Computed values

We ran DD-r2SCANH on C₃I₃Sb₃ (R3̄c) (under an applied pressure of 3 GPa) and found that its computed bandgap is 1.41 eV. When ordered Sc₂Mg₀.₅Zn₂.₅ (P4/mmm) is calculated with r2SCAN meta-GGA, the Re(ε) at 633 nm is -3.0 and the imaginary part of the dielectric function at 633 nm is 19. We ran r2SCAN meta-GGA on FePd₄In (C2/m) and found that its computed bandgap is 0.00 eV. When Ni₂CuAl₃ (Cmmm) (under an applied pressure of 5 GPa) is calculated with r2SCAN meta-GGA (remark: without LO-TO splitting), the top zone-centre optical mode is 368 cm⁻¹. When the N_Te defect in AgAl₃As₂Te₂ (P4̄m2) (growth conditions giving the lowest defect formation energy) is calculated with r2SCAN+rVV10 with HSE06 band edges, the formation energy for E_F in the middle of the band gap is 2.33 eV. We ran r2SCAN+rVV10 on Ru(0001) on an In₂O₃(0001) (corundum structure) substrate (remark: this method failed a lab check: a work of adhesion's change between two substrates) and found that its work of separation (WoS) is 1.43 J m-2, its effective work of adhesion min(W_sep, 2γ_metal) is 1.43 J m-2 and its θ_c is 124 °. When Hf₃GeN (Cmcm) is calculated with r2SCAN meta-GGA, the ΔH_f is -1.22 eV/atom. When BaVO₃ (R3̄m) is calculated with r2SCAN meta-GGA, the largest atom-resolved magnetic moment is 0.97 μB, the μ_0M_s is 0.18 T, the magnitude of the spin polarisation P at the Fermi energy is 96 % and the min(E_non-FM) − E_FM is 12 meV per magnetic atom. We ran HSE06 hybrid DFT on the (110) facet of BiAsSe (Pnma) (d_slab = 3.5 Å) (remark: doubtful: it includes the strain energy of another functional's geometry) and found that its E_surf is 0.26 J m-2. When Ba₂LaNpO₆ (P2₁/c) is calculated with r2SCAN meta-GGA, the ΔH_f is -3.39 eV/atom. We ran r2SCAN meta-GGA on Bi3O4Cl (P4/mmm) and found that its static relative permittivity is 38.2. Experimentally, GaNbO4 (C2) has a volume of 12.59 Å³/atom (diffraction). We ran PET-OMAD-S (machine-learned potential) on gallium niobate (Pnc2) and found that its volume is 10.6 Å^3/atom.